First-principles data

crystal; symmetry; case; functional; result; lab value
indium monotelluride-II; -; -; r²SCAN+rVV10, for the best-conducting or the mean polarisation; "photon energy at which the interband ε_2 reaches 1 for the best-conducting or the mean polarization 1.74 eV; lowest plasmon energy (best-conducting or mean polarization) 1.64 eV"; -
manganese(III) oxide (Mn2O3); R-3; -; DFT-PBE; "density 5.18 g/cm^3; cohesive energy (E_coh) 5.07 eV per atom"; Mn2O3 (phase not stated): density = 4.8 g/cm³, cohesive energy = 2267.9 kJ/mol (298 K)
Ba2CdAs2; Ibam; -; r²SCAN+rVV10; "density 5.52 g/cm^3; cohesive energy (E_coh) 3.51 eV per atom"; -
RbSr2Nb3O10; P4/mmm; -; DFT-PBE; atomic volume 15.1 Å³ per atom; volume = 14.48 Å³/atom (diffraction)
spinel manganese dioxide; -; ferromagnetically ordered; mBJ; magnetic moment 1.00 μ_B/atom; -
Ac4NiPdO8; Cmmm; -; r²SCAN+U; "density 9.42 g/cm^3; formation energy ΔE_cp relative to the most competing phases 109 meV/atom"; -
zinc-blende aluminum phosphide; F-43m; under 1.5 GPa; optB86b-vdW; atomic volume 20.3 Å³ per atom; -
Li3LuBi2S6; P-3m1; -; r²SCAN+D4; magnetic moment 0.00 μ_B/atom; -
NaAgCl2; R-3m; -; DFT-r2SCAN; "density 3.86 g/cm^3; formation energy ΔE_cp relative to the most competing phases 9 meV/atom; cohesive energy (E_coh) 3.00 eV per atom"; -
InGa4AsP4; Imm2; -; DFT-HSE06; formation energy per atom -0.46 eV per atom; -
LiNbOF4; C2; -; DFT-r2SCAN; magnetic moment 0.00 μ_B/atom; -
TaBN; Cmcm; -; DFT-r2SCAN; formation energy per atom -0.59 eV per atom; -
V2MoO8; Pmn21; -; DFT-r2SCAN; atomic volume 13.2 Å³ per atom; V2MoO8 (Cmm2): volume = 13.18 Å³/atom (diffraction)
Zr2Al; I4/mmm; -; DFT-r2SCAN; "density 5.45 g/cm^3; formation energy ΔE_cp relative to the most competing phases 135 meV/atom; cohesive energy (E_coh) 5.26 eV per atom; DOS at the Fermi level 0.94 per eV per atom"; Zr2Al (phase not stated): density = 5.654 g/cm³ (X-ray density)
zirconium nitride chloride (ZrNCl); R-3m; isolated sheet, 3 layers thick; DFT (LDA); cleaving energy 0.15 J m-2; -
Hg3AsF6; P-31m; -; r²SCAN+rVV10; "density 8.26 g/cm^3; formation energy ΔE_cp relative to the most competing phases 14 meV/atom; cohesive energy (E_coh) 2.79 eV per atom; DOS at the Fermi level 0.08 per eV per atom"; -